Calculated properties

Crystal; Symmetry; Case; measured; Method; Remark; Result
MgMnPt2; Pmmm; uniaxially strained by +2.25% along [110]; -; PBEsol+DMFT; -; "max. long-lived d moment (PM state) 3.971 Bohr magnetons; highest instantaneous on-site magnetic moment of the d electrons 4.061 Bohr magnetons"
tetragonal V5Si3; -; -; "longitudinal speed of sound 7.818 km/s (ultrasonic), transverse speed of sound 4.38 km/s (ultrasonic); V5Si3 (I4/mcm): Debye temperature 345 K (film, from parallel-resistor fit to resistivity curve, Bloch-Grüneisen resistivity fit)"; r²SCAN; metallic, and in good metals electrons carry most of the heat; "bulk/shear modulus ratio 1.60; compressional wave velocity 8.35 km s⁻¹; transverse wave speed c_T 4.88 km s⁻¹; average speed of sound 5.41 km s⁻¹; θ_D 688 K; amorphous limit of the lattice thermal conductivity 1.8 W/m·K"
OsCl4; Cmmm; +2% biaxial strain in (001), no Poisson relaxation; -; HSE06+D3; -; "nearest-neighbor distance averaged over all atoms 2.303 Å; shortest Cl–neighbor distance in the first coordination shell 2.253 Å; longest Cl bond length in the first coordination shell 2.377 Å"
PbFCl-type CaHBr(001)/monoclinic LaTaO4(100) interface; -; -; -; r2SCAN+rVV10; -; "work of separation per unit area 0.409 J/m^2; smallest cross-interface atomic separation 3.17 Å; interface dipole 0.0981 eV"
a-Si0.51Y0.35Al0.14O1.755; -; -; -; HSE06; a learned potential made the glass; theoretical E_g including tail states 5.690 eV
InAl4SbP4; Cm; -; -; PBEsol; -; average volume per atom 22.9 A^3/atom
ZrZn2Ga; P4/mmm; -; -; r²SCAN; -; "rigidity modulus 75.2 GPa; tensile modulus 184 GPa; Poisson's ratio σ 0.23; volumetric mass density 7.39 g/cm3; bulk modulus of elasticity 112 GPa; universal anisotropy factor A_U 0.11"
Heusler-type Mn3Si; -; -; a = 5.726 Å (DO3, powder, X-ray diffraction); rev-vdW-DF2; -; length of lattice vector a 5.589 Å
PdPt2Sb2; R-3m; uniaxially strained by -1% along [11-20]; -; SevenNet-0 (machine-learned potential); -; average volume per atom 20.5 A^3/atom
Pd9Au2Hg2InSb2; Amm2; -; -; r²SCAN; -; "volumetric mass density 12.31 g/cm3; energy relative to the most stable decomposition products 35 meV per atom; cohesive energy of the solid 3.60 eV atom⁻¹; D(E_F) 0.24 per eV per atom"
CaBe(PO4)F; P2_1/c; temp. 300 K; -; r²SCAN; -; "phonon thermal conductivity in the a direction inside one 100 nm grain 2.4 W/m·K; b-axis lattice thermal conductivity of a single 100 nm grain 3.4 W/m·K; grain-interior phonon thermal conductivity parallel to c at 100 nm grain size 3.7 W/m·K"
Ni2FeSbO6; R3; -; -; HSE06; -; "largest unsigned sphere-projected magnetic moment among iron sites 4.02 Bohr magnetons; largest unsigned sphere-projected magnetic moment among nickel sites 1.71 Bohr magnetons; largest unsigned sphere-projected magnetic moment among oxygen sites 0.14 Bohr magnetons"
SrCaMgSbAs; Cmc2_1; arsenic vacancy; -; r2SCAN+rVV10 with HSE06 band edges; -; "unpaired-spin count for q = +2 1; unpaired-spin count for q = +1 0.00; unpaired-spin count for q = 0 1"
Heusler Pd2MnSn; -; -; ordered moment 4.2 μB (for Mn); optB88-vdW; -; Mn spin moment 3.93 Bohr magnetons
AlP0.375As0.625/GaP interface, (001) orientation, at the in-plane lattice constant of GaP; -; -; -; HSE06 with spin–orbit coupling; -; "conduction band discontinuity ΔE_c (positive if higher in GaP) 0.552 eV; valence band discontinuity ΔE_v (positive if higher in AlP0.375As0.625) -0.108 eV; theoretical band gap of AlP0.375As0.625 1.77 eV; theoretical band gap of GaP 2.22 eV"
CuCoS4; P2_1/c; -; -; r²SCAN; -; "mean atoms-in-molecules (AIM) charge on Cu 0.66 e; mean atoms-in-molecules (AIM) charge on Co 0.76 e; mean atoms-in-molecules (AIM) charge on S -0.35 e"
LiInMo3O8; P3m1; -; -; r2SCAN+U; -; "In quadrupolar coupling constant C_Q (absolute value) 84.3 MHz; highest nuclear quadrupole resonance frequency of indium 14.1 MHz; electric field gradient (EFG) V_zz at molybdenum nuclei -11.4 ×10²¹ V/m²; Mo quadrupolar asymmetry parameter η_Q 0.37; Mo quadrupolar coupling constant C_Q (absolute value) 6.05 MHz; highest nuclear quadrupole resonance frequency of molybdenum 1.77 MHz"
PbFCl-type BaHCl; -; -; volume 23.32 Å³/atom (diffraction); HSE06; -; average volume per atom 23.4 A^3/atom
Ni7PtSi8; P-1; -; -; r²SCAN; -; "mean onsite force constant of the nickel atoms 165 N/m; mean onsite force constant of the platinum atoms 241 N/m; mean onsite force constant of the silicon atoms 171 N/m"
Sr4Nb2O9; P2_1/c; -; -; HSE06; -; "optical permittivity ε_opt 3.85; lowest optical phonon frequency ω_opt(Γ) 47 1/cm; frequency of the highest optical mode at the Γ point (LO–TO splitting included) 815 1/cm"
2H beta-CuSCN(21-30); -; outermost layer CuSCN, subsurface CuSCN, from the bulk band edges; CuSCN (P63mc): surface ionisation energy 5.67 eV (film, UPS); r²SCAN; -; surface ionization potential (IP) 5.13 eV
ordered Ga2.5Al0.5NP2; P3m1; +1.6% biaxial strain parallel to (11-20); -; r²SCAN; -; lowest q = 0 optical phonon frequency ν_opt (minus sign if imaginary) 53.12 1/cm
Se_Si substitutional impurity at the Sc3Si5(11-20)∥Si(001) interface; -; 1.12·10¹⁴ at./cm²; -; HSE06; "an idealized interface; the same calculation in r2SCAN failed its lab check"; "electron Schottky barrier height 0.19 eV; Schottky barrier height for holes 0.96 eV"
K2CrNpSe4; P2/m; -; -; r2SCAN+rVV10; -; theoretical insulating-spin bandgap 2.45 eV